Simulation summary

Formula, Symmetry, System, Method, Result, experiment
GaZnPt₂La, #119, -, r²SCAN, Fermi-level DOS projected onto La 5d orbitals (per eV per La atom) 0.68; Fermi-level DOS projected onto La 4f orbitals (per eV per La atom) 0.12; Fermi-level DOS projected onto Pt 5d orbitals (per eV per Pt atom) 0.24; Fermi-level DOS projected onto Zn 3d orbitals (per eV per Zn atom) 0.009; Fermi-level DOS projected onto Ga 4s orbitals (per eV per Ga atom) 0.089; Fermi-level DOS projected onto Ga 4p orbitals (per eV per Ga atom) 0.61, -
K₃H₂F, #164, -, GGA-PBEsol, lowest q = 0 optical phonon frequency ν_opt (minus sign if imaginary) 73.72 cm-1; mean electronic dielectric constant ε_∞ 2.542; long-wavelength index of refraction (isotropic average) 1.594; double refraction (n_e − n_o) -0.018, -
defect chalcopyrite Ga₂ZnTe₄, -, -, r²SCAN+rVV10, G 23.1 GPa; elastic modulus 57.5 GPa; lateral contraction ratio ν 0.24; mass per unit volume 5.64 g cm⁻³; inverse volume compressibility 37.4 GPa; universal anisotropy index (5G_V/G_R + K_V/K_R − 6) 0.72, "density = 5.67 g/cm³ (defect chalcopyrite, structure type marked uncertain); Ga2ZnTe4 (alloy, I-42m): bulk modulus = 39.8 GPa (295 K, diamond-anvil X-ray diffraction to 12.1 GPa)"
LaLiGe, #189, -, r²SCAN, V_zz(Li) 0.06 ×10²¹ V/m²; V_zz(La) 12.9 ×10²¹ V/m²; lanthanum electric field gradient (EFG) asymmetry parameter 0.19, -
CuMnZr₄, #97, "u: 6.1, double counting: fixed, bands: r2scan, kelvin: 600", r²SCAN+DMFT at 600 K with U = 6.1 eV and a fixed double counting, "percentage of magnetic-ion-derived states at the poorer edge of the DMFT gap E_g, reported as 0 if E_g is zero or set by a wide band 0.00 %", -
NZP-type RbZr₂P₃O₁₂, -, -, r²SCAN, average vibrational frequency of the rubidium atoms 71 cm-1; average vibrational frequency of the zirconium atoms 235 cm-1; average vibrational frequency of the phosphorus atoms 655 cm-1; average vibrational frequency of the oxygen atoms 496 cm-1, -
GaInN₂, #164, -, LDA, computed bandgap energy 0.2 eV, "In0.5Ga0.5N (alloy, wurtzite, P63mc): band gap = 1.75 eV (film, 295 K, optical absorption)"
Al₂AuZr₂, #12, -, r²SCAN, stiffness matrix element C46 5.7 GPa, -
IrSc₆Sb₂, #189, "(0001) surface plane, Sc₃Sb₂-terminated, with Sc₃Ir beneath and, on the other side, Sc₃Ir-terminated, with Sc₃Sb₂ beneath", r²SCAN, mean surface excess energy per unit area 1.31 J/m2; mean tensile surface stress τ (in-plane average) 0.9 N/m, -
Rb2LiAsO4, Cmc21, -, r²SCAN, b-axis electron effective mass 0.43 mₑ; electron effective mass along [100] 0.49 mₑ; c-axis electron effective mass 0.50 mₑ, -
CdZn3W4O16, P2, "+2% biaxial strain in the (100) plane, other dimensions held", HSE06, computed bandgap energy 4.4 eV, -
AlYSe₃, #6, temp. 300 K, r²SCAN+rVV10, phonon frequency at which cumulative κ_lat reaches 50% of the total 63 cm-1; phonon frequency at which cumulative κ_lat reaches 90% of the total 152 cm-1, -